Benchmark for alpha-MnS (Fm-3m)

Heat capacity at 300 K
- calculated, r²SCAN, quasi-harmonic to first order, at constant pressure, with the electrons' part, if any: 47.8 J/(K mol MnS)
- calculated, r²SCAN, quasi-harmonic to first order, at constant pressure: 47.8 J/(K mol MnS)
- calculated, DFT-r2SCAN: 47.8 J/(K mol MnS)
- lab: 49.9 J/(mol K) (heat capacity, 298 K)
- lab: 50 J/(mol K) (heat capacity, 298.15 K, evaluated table of thermochemical data)
- lab: 49.96 J/(mol K) (heat capacity, alabandite, 298 K)

Formation energy
- calculated, DFT (LDA): -0.303 eV/atom
- calculated, DFT-r2SCAN: -1.076 eV/atom
- calculated, optB88-vdW: -0.641 eV/atom
- calculated, r²SCAN+U+rVV10: -1.107 eV/atom
- calculated, PBE+U: -0.958 eV/atom
- calculated, vdW-DF-cx: -0.592 eV/atom
- calculated, DFT-PBEsol: -0.51 eV/atom
- calculated, revTPSS: -0.607 eV/atom
- calculated, DFT-PBE: -0.525 eV/atom
- calculated, DFT-HSE06: -1.171 eV/atom
- calculated, B3LYP: -1.16 eV/atom
- calculated, HSEsol: -1.196 eV/atom
- calculated, PBE0: -1.185 eV/atom
- calculated, rev-vdW-DF2: -0.59 eV/atom
- lab: -51.01 kcal/mol, or -1.106 eV/atom (formation enthalpy, α, 298 K, calorimetry)
- lab: -51.2 kcal/mol, or -1.11 eV/atom (formation enthalpy, α, 298 K)
- lab: -48.8 kcal/mol, or -1.06 eV/atom (formation enthalpy, green, I)

Density
- calculated, DFT-PBE: 4.05 g/cm³
- calculated, DFT-HSE06: 4.1 g/cm³
- calculated, DFT-r2SCAN: 4.19 g/cm³
- calculated, r²SCANh: 4.13 g/cm³
- calculated, r²SCAN+rVV10: 4.24 g/cm³
- calculated, HSE06+D3: 4.32 g/cm³
- calculated, r²SCAN+U+rVV10: 4.11 g/cm³
- lab: 3.99 g/cm³ (α, pycnometry)
- lab: 4 g/cm³
- lab: 4.05 g/cm³ (298 K)
- lab: 4.03 g/cm³ (α, pycnometric or direct)